First-principles data

DFT-PBEsol run on rock-salt rubidium bromide (RbBr) (Fm-3m, #225) finished: isotropically averaged linear thermal expansion coefficient (TEC) at 300 K = 39.24 ppm/K, Grüneisen constant γ at 300 K = 1.605, Cp at 300 K = 52.20 J/(mol K), third-law entropy at 298.15 K = 108.16 J/(mol K); vs expt.: linear thermal expansion coefficient = 39 10⁻⁶/K (NaCl structure, 300 K, X-ray diffraction), Grüneisen parameter = 1.37 (298.15 K, thermodynamic), heat capacity = 52.8 J/(mol K) (fcc, 298 K), standard entropy = 26 cal/(mol K) (NaCl type, 298 K)
DFT-PBEsol run on rock-salt muriate of potash (KCl) (Fm-3m, #225) finished: isotropically averaged linear thermal expansion coefficient (TEC) at 300 K = 36.61 ppm/K, Grüneisen constant γ at 300 K = 1.569, Cp at 300 K = 51.02 J/(mol K), third-law entropy at 298.15 K = 82.32 J/(mol K); vs expt.: linear thermal expansion coefficient = 36 10⁻⁶/K (293 to 333 K), Grüneisen parameter = 1.6 (298.15 K, thermodynamic), heat capacity = 51.3 J/(mol K) (298 K), standard entropy = 83 J/(mol K) (298 K)
DFT-PBEsol run on B1 calcia (CaO) finished: isotropically averaged linear thermal expansion coefficient (TEC) at 300 K = 11.83 ppm/K, Grüneisen constant γ at 300 K = 1.601, Cp at 300 K = 42.86 J/(mol K), third-law entropy at 298.15 K = 40.08 J/(mol K); vs expt.: linear thermal expansion coefficient = 12.9 10⁻⁶/K (NaCl type), Grüneisen parameter = 1.27, heat capacity = 42.8 J/(mol K) (lime, 298 K), standard entropy = 39.75 J/(mol K)
DFT-PBEsol run on rock-salt CaTe (Fm-3m) finished: isotropically averaged linear thermal expansion coefficient (TEC) at 300 K = 15.55 ppm/K, Grüneisen constant γ at 300 K = 1.475, Cp at 300 K = 49.22 J/(mol K), third-law entropy at 298.15 K = 80.78 J/(mol K); vs expt.: standard entropy = 77 J/(mol K) (cubic)
DFT-PBEsol run on ordered Al0.25In0.75N (Cm, #8) finished: isotropically averaged linear thermal expansion coefficient (TEC) at 300 K = 3.595 ppm/K, Grüneisen constant γ at 300 K = 0.725, Cp at 300 K = 37.56 J/(mol K), third-law entropy at 298.15 K = 39.90 J/(mol K)
DFT-PBEsol run on rock-salt NaBr (Fm-3m) finished: isotropically averaged linear thermal expansion coefficient (TEC) at 300 K = 38.38 ppm/K, Grüneisen constant γ at 300 K = 1.628, Cp at 300 K = 51.28 J/(mol K), third-law entropy at 298.15 K = 85.90 J/(mol K); vs expt.: linear thermal expansion coefficient = 41.8 10⁻⁶/K (cubic, single crystal), Grüneisen parameter = 1.65 (NaCl structure, from thermal data), heat capacity = 52.3 J/(mol K) (B1, 298 K), standard entropy = 86.82 J/(mol K) (B1, 298 K)
DFT-PBEsol run on beta-lead difluoride (PbF2) finished: isotropically averaged linear thermal expansion coefficient (TEC) at 300 K = 25.43 ppm/K, Grüneisen constant γ at 300 K = 2.573, Cp at 300 K = 75.00 J/(mol K), third-law entropy at 298.15 K = 110.52 J/(mol K); vs expt.: linear thermal expansion coefficient = 29 10⁻⁶/K (cubic, single crystal), Grüneisen parameter = 0.8 (fluorite, low-temperature limit), heat capacity = 17.75 cal/(mol K) (β, 298 K), standard entropy = 114.43 J/(mol K) (beta)
PET-OMAD-S (machine-learned potential) run on ordered Hf0.25Ti0.75N (Pm-3m, #221) finished: isotropically averaged linear thermal expansion coefficient (TEC) at 300 K = 8.625 ppm/K, Grüneisen constant γ at 300 K = 2.023, Cp at 300 K = 38.28 J/(mol K), third-law entropy at 298.15 K = 34.94 J/(mol K)
PET-OMAD-S (machine-learned potential) run on Li2O (Fm-3m) finished: isotropically averaged linear thermal expansion coefficient (TEC) at 300 K = 20.75 ppm/K, Grüneisen constant γ at 300 K = 1.363, Cp at 300 K = 53.79 J/(mol K), third-law entropy at 298.15 K = 36.60 J/(mol K); vs expt.: linear thermal expansion coefficient = 33.6 10⁻⁶/K (298 to 1273 K), heat capacity = 54.09 J/(mol K) (298.15 K, evaluated compilation), standard entropy = 37.6 J/(mol K) (298 K)
DFT-PBE run on carbon (C) (Fd-3m, #227), at p = 12 GPa finished: isotropically averaged linear thermal expansion coefficient (TEC) at 300 K = 0.934 ppm/K, Grüneisen constant γ at 300 K = 0.733, Cp at 300 K = 6.095 J/(mol K), third-law entropy at 298.15 K = 2.301 J/(mol K); vs expt.: C (Fd-3m) at ambient pressure: standard entropy = 2.4 J/(mol K) (298.15 K, evaluated table of thermochemical data); C (diamond, Fd-3m) at ambient pressure: linear thermal expansion coefficient = 1 10⁻⁶/K (298 K), Grüneisen parameter = 1.1 (derived from expansion, compressibility and heat capacity), heat capacity = 6.25 J/(mol K)
PET-OMAD-S (machine-learned potential) run on rock-salt RbCl (Fm-3m), at 2 GPa finished: isotropically averaged linear thermal expansion coefficient (TEC) at 300 K = 23.16 ppm/K, Grüneisen constant γ at 300 K = 1.433, Cp at 300 K = 50.12 J/(mol K), third-law entropy at 298.15 K = 88.78 J/(mol K); vs expt.: RbCl (Fm-3m) at ambient pressure: linear thermal expansion coefficient = 36 10⁻⁶/K (293 K), standard entropy = 95.9 J/(mol K) (298.15 K, evaluated compilation); RbCl (rock salt, Fm-3m) at ambient pressure: Grüneisen parameter = 1.629 (298 K); RbCl (rock-salt, Fm-3m) at ambient pressure: heat capacity = 51.21 J/(mol K) (298 K)
DFT-PBEsol run on CuGa2LiTe4 (I-4, #82) finished: isotropically averaged linear thermal expansion coefficient (TEC) at 300 K = 8.237 ppm/K, Grüneisen constant γ at 300 K = 0.749, Cp at 300 K = 189.20 J/(mol K), third-law entropy at 298.15 K = 314.00 J/(mol K)
PET-OMAD-S (machine-learned potential) run on ordered Mg0.75Zn0.25S (P-43m, #215) finished: isotropically averaged linear thermal expansion coefficient (TEC) at 300 K = 4.882 ppm/K, Grüneisen constant γ at 300 K = 0.522, Cp at 300 K = 44.38 J/(mol K), third-law entropy at 298.15 K = 54.64 J/(mol K)
PET-OMAD-S (machine-learned potential) run on CaMg2Sb2 (C2/m, #12) finished: isotropically averaged linear thermal expansion coefficient (TEC) at 300 K = 15.88 ppm/K, Grüneisen constant γ at 300 K = 1.335, Cp at 300 K = 120.60 J/(mol K), third-law entropy at 298.15 K = 182.50 J/(mol K)
DFT (LDA) run on fcc iridium (Ir) (Fm-3m, #225) finished: isotropically averaged linear thermal expansion coefficient (TEC) at 300 K = 5.871 ppm/K, Grüneisen constant γ at 300 K = 2.442, Cp at 300 K = 24.79 J/(mol K), third-law entropy at 298.15 K = 34.56 J/(mol K); vs expt.: linear thermal expansion coefficient = 6.8 10⁻⁶/K (approximate design value), Grüneisen parameter = 1.97, heat capacity = 24.9 J/(mol K) (fcc, 298 K), standard entropy = 8.48 cal/(mol K) (fcc, 298 K)
DFT-PBEsol run on BiCa2NSr (P4/mmm, #123) finished: isotropically averaged linear thermal expansion coefficient (TEC) at 300 K = 13.65 ppm/K, Grüneisen constant γ at 300 K = 1.429, Cp at 300 K = 117.90 J/(mol K), third-law entropy at 298.15 K = 173.85 J/(mol K)
PET-OMAD-S (machine-learned potential) run on ScCo2Si2 (I4/mmm) finished: isotropically averaged linear thermal expansion coefficient (TEC) at 300 K = 8.091 ppm/K, Grüneisen constant γ at 300 K = 1.483, Cp at 300 K = 106.85 J/(mol K), third-law entropy at 298.15 K = 107.40 J/(mol K)
DFT-PBE run on rock-salt calcium monosulfide (CaS) (Fm-3m, #225) finished: isotropically averaged linear thermal expansion coefficient (TEC) at 300 K = 14.54 ppm/K, Grüneisen constant γ at 300 K = 1.510, Cp at 300 K = 47.20 J/(mol K), third-law entropy at 298.15 K = 57.70 J/(mol K); vs expt.: linear thermal expansion coefficient = 13.4 10⁻⁶/K (295 to 723.15 K, high-temperature X-ray powder diffraction), heat capacity = 47.4 J/(mol K) (single crystal, 298 K), standard entropy = 56.5 J/(mol K) (B1, 298 K)
DFT-PBEsol run on B2 AgSc finished: isotropically averaged linear thermal expansion coefficient (TEC) at 300 K = 13.85 ppm/K, Grüneisen constant γ at 300 K = 1.803, Cp at 300 K = 50.46 J/(mol K), third-law entropy at 298.15 K = 83.26 J/(mol K)
DFT (LDA) run on CsCl-type rhodium aluminide (RhAl), at p = 6 GPa finished: isotropically averaged linear thermal expansion coefficient (TEC) at 300 K = 7.265 ppm/K, Grüneisen constant γ at 300 K = 1.893, Cp at 300 K = 44.58 J/(mol K), third-law entropy at 298.15 K = 47.28 J/(mol K)
PET-OMAD-S (machine-learned potential) run on Cu3GaIn2O6 (C2/m, #12) finished: isotropically averaged linear thermal expansion coefficient (TEC) at 300 K = 6.168 ppm/K, Grüneisen constant γ at 300 K = 0.948, Cp at 300 K = 240.7 J/(mol K), third-law entropy at 298.15 K = 272.3 J/(mol K)
DFT-PBEsol run on rock-salt HfN (Fm-3m) finished: isotropically averaged linear thermal expansion coefficient (TEC) at 300 K = 6.040 ppm/K, Grüneisen constant γ at 300 K = 1.832, Cp at 300 K = 40.00 J/(mol K), third-law entropy at 298.15 K = 44.10 J/(mol K); vs expt.: linear thermal expansion coefficient = 6.9 10⁻⁶/K (cubic B1, 273 to 1273 K), heat capacity = 40.4 J/(mol K), standard entropy = 45.66 J/(mol K) (298 K)
DFT-PBEsol run on ordered InSb0.5As0.5 (P-4m2, #115) finished: isotropically averaged linear thermal expansion coefficient (TEC) at 300 K = 5.322 ppm/K, Grüneisen constant γ at 300 K = 0.606, Cp at 300 K = 48.16 J/(mol K), third-law entropy at 298.15 K = 84.02 J/(mol K)
PET-OMAD-S (machine-learned potential) run on D022 tantalum trialuminide (TaAl3) finished: isotropically averaged linear thermal expansion coefficient (TEC) at 300 K = 13.53 ppm/K, Grüneisen constant γ at 300 K = 2.144, Cp at 300 K = 90.88 J/(mol K), third-law entropy at 298.15 K = 100.48 J/(mol K); vs expt.: linear thermal expansion coefficient = 11.7 10⁻⁶/K
PET-OMAD-S (machine-learned potential) run on indium monoantimonide-I (InSb) finished: isotropically averaged linear thermal expansion coefficient (TEC) at 300 K = 0.533 ppm/K, Grüneisen constant γ at 300 K = 0.064, Cp at 300 K = 48.34 J/(mol K), third-law entropy at 298.15 K = 87.58 J/(mol K); vs expt.: linear thermal expansion coefficient = 4.7 10⁻⁶/K (sphalerite, 300 K), Grüneisen parameter = 0.5 (298 K), heat capacity = 49.2 J/(mol K) (zincblende, 300 K), standard entropy = 86.2 J/(mol K) (298.15 K, evaluated compilation)
PET-OMAD-S (machine-learned potential) run on Ru4ScTi3 (Im-3m, #229) finished: isotropically averaged linear thermal expansion coefficient (TEC) at 300 K = 8.048 ppm/K, Grüneisen constant γ at 300 K = 1.749, Cp at 300 K = 185.12 J/(mol K), third-law entropy at 298.15 K = 219.28 J/(mol K)
DFT-PBEsol run on ordered GaSb0.75P0.25 (P-43m, #215) finished: isotropically averaged linear thermal expansion coefficient (TEC) at 300 K = 6.061 ppm/K, Grüneisen constant γ at 300 K = 0.704, Cp at 300 K = 47.08 J/(mol K), third-law entropy at 298.15 K = 72.20 J/(mol K)
PET-OMAD-S (machine-learned potential) run on HfNi4Sn4Zr3 (P-43m, #215) finished: isotropically averaged linear thermal expansion coefficient (TEC) at 300 K = 8.931 ppm/K, Grüneisen constant γ at 300 K = 1.606, Cp at 300 K = 285.6 J/(mol K), third-law entropy at 298.15 K = 385.9 J/(mol K)
PET-OMAD-S (machine-learned potential) run on diamond cubic elemental silicon (Si) (Fd-3m, #227) finished: isotropically averaged linear thermal expansion coefficient (TEC) at 300 K = 1.879 ppm/K, Grüneisen constant γ at 300 K = 0.298, Cp at 300 K = 20.10 J/(mol K), third-law entropy at 298.15 K = 20.20 J/(mol K); vs expt.: linear thermal expansion coefficient = 2.56 10⁻⁶/K (cubic, 300 K), Grüneisen parameter = 0.44 (298 K, heat capacity taken from Debye model, expansion and bulk modulus), heat capacity = 19.9 J/(mol K) (300 K, crystalline), standard entropy = 18.83 J/(mol K) (298.15 K)
DFT-PBEsol run on B8Y3Zr (P6/mmm, #191) finished: isotropically averaged linear thermal expansion coefficient (TEC) at 300 K = 5.744 ppm/K, Grüneisen constant γ at 300 K = 1.265, Cp at 300 K = 212.4 J/(mol K), third-law entropy at 298.15 K = 171.8 J/(mol K)
PET-OMAD-S (machine-learned potential) run on ZrNb3C4 (Pm-3m) finished: isotropically averaged linear thermal expansion coefficient (TEC) at 300 K = 6.545 ppm/K, Grüneisen constant γ at 300 K = 1.878, Cp at 300 K = 151.20 J/(mol K), third-law entropy at 298.15 K = 145.44 J/(mol K)
DFT-PBEsol run on antiperovskite Sc3InC (Pm-3m) finished: isotropically averaged linear thermal expansion coefficient (TEC) at 300 K = 7.973 ppm/K, Grüneisen constant γ at 300 K = 1.272, Cp at 300 K = 110.25 J/(mol K), third-law entropy at 298.15 K = 130.95 J/(mol K)